## Li₂FeP₂O₇ (C2/c)
HSE results
maximum absolute site-projected moment within Fe spheres: 3.44 μ_B

## ThHf2N4 (Cmcm)
HSE results
calculated bandgap energy: 0.4 eV

## Sc₃HfCo₄ (Pmmm), (001)-plane biaxial strain: -1.5%
GGA-PBEsol results
density of states within about 0.2 eV of the Fermi energy: 0.563 states/eV per atom
spin polarization near the Fermi level: 25.38 %
largest on-site spin moment: 0.434 μ_B
strain-induced change in total energy: 5.384 meV/atom
mean in-plane stress σ∥ (positive = tensile): -3.548 GPa

## Ca₆Au₅Ge (Cmmm), neutral vacant calcium site, 8n position, fractional coordinates 0, 0.33, 0.25, Ca-rich chemical potential
r²SCAN results
formation energy: 2.2 eV

## Ca₂Ag₄ZnAl₃ (P4̄m2)
r²SCAN results
DOS at the Fermi level: 0.52 per eV per atom

## InS (Pnnm), uniaxially strained by +1.5% along [001]
WC results
calculated bandgap energy: 1.6 eV
lab value: unstrained InS (Pnnm): band gap 1.9 eV (single crystal, 300 K, optical measurements)

## C₆H₄CdN₄S₂ (P2₁/m)
r²SCAN+rVV10 results
hole DOS effective mass: 3.5 m₀
Nv at 300 K: 1.7e+20 cm⁻³
ΔE(VB1–VB2): 0.00 eV

## NbWB (Cmcm)
r²SCAN results
B–B nearest-neighbor distance: 1.89 Å
nearest-neighbour Nb–B distance: 2.40 Å
nearest-neighbour W–B distance: 2.48 Å

## LiPbI₃ (P2₁/m)
r²SCAN+rVV10 results
electron mass parallel to the b-axis: 0.24 m₀
me* at 7° from the ab-plane normal: 0.76 m₀
effective electron mass at 7° to the a direction: 3.1 m₀

## NaPb₁₄GdTe₂₄ (P1)
r²SCANh results
average volume per atom: 35 Å3/atom

## Mg2Zn3S3Te2 (R3m), (11-20) surface, 8.2 Å film
MS1 results
surface electron affinity χ: 3.1 eV

## Sr₂CrTaO₆ (I4/m)
r²SCAN+U results
ΘCW: -127 K

## PdAu₄Al (Amm2)
r²SCAN results
calculated band gap with SOC: 0.00 eV

## CaNiAgSi₂ (F222)
PBEsol+DMFT results
maximum PM-phase persistent d-shell moment: 0.088 μ_B
max. d-shell μ_inst: 0.972 μ_B
quasiparticle mass enhancement factor m*/mb: 1.171

## polar orthorhombic HfO₂ (Pca2₁), fluorine–vacancy complex (F_O–Va_Hf)
HSE results
remark: F_O–v_Hf(+1) can rearrange into a lower defect; the host may rearrange around F_O–v_Hf(+1); F_O–v_Hf can rearrange into a lower defect; v_Hf(0) can rearrange into a lower defect; the host may rearrange around v_Hf(0); v_Hf can rearrange into a lower defect
pairing energy for (F_O-Va_Hf)• from F_O• + Va_Hf× (positive = bound): 0.59 eV

## MgI₂(011̄1)/BaZnOS(010) heterointerface
r²SCAN+rVV10 with HSE06 band edges results
VBM of MgI₂ relative to BaZnOS: -0.18 eV
CBM of MgI₂ relative to BaZnOS: 0.58 eV

## PtN₂O₂ (R3̄m), (0001)-plane biaxial strain: +3%
LAK results
calculated bandgap energy: 1.7 eV

## Ba₃(VO)₂(PO₄)₄ (P1̄), potassium-for-barium substitution, atomic position 2i: 0.42, 0.79, 0.41
HSE results
remark: further charges may be stable
(0/−) acceptor level above the valence band: 0.65 eV
(0/−) acceptor level below the conduction band: 2.56 eV

## CsRbSn₂Cl₆ (C2/c)
r²SCAN+rVV10 results
convex hull distance ΔE_hull: 63 meV/atom
cohesive energy: 3.29 eV atom⁻¹
density: 2.94 g cm⁻³
E_form (SOC): -1.640 eV atom⁻¹

## SrEu2I6 (P-31m)
r²SCAN+rVV10 results
average volume per atom: 45 Å3/atom

## (1 0 0)-oriented Ag₅InSn surface (C2/c)
r²SCAN results
surface energy σ: 0.8 J m-2

## Ba2Ni2Sn2N (C2/m)
r²SCAN results
real part ε1 of the complex permittivity for 633 nm light: 1.2
Im(ε) at 633 nm: 9.4

## (1 0 0)-oriented Ag₂S₃ surface (Fdd2), 9.0 Å thick film
r²SCAN results
average distance from each atom to its closest neighbor: 2.242 Å
film thickness (nucleus to nucleus): 8.117 Å
shortest interatomic distance: 2.022 Å

## CuAu-I ordered InGaAs₂ (P4̄m2), silicon–vacancy complex (Si_Ga–Va_Ga), compositionally ordered alloy
HSE results
remark: Si_Ga–v_Ga(-2) can rearrange into a lower defect; Si_Ga–v_Ga can rearrange into a lower defect; shallow levels aren't counted
lowest stable charge state q_min: -2 e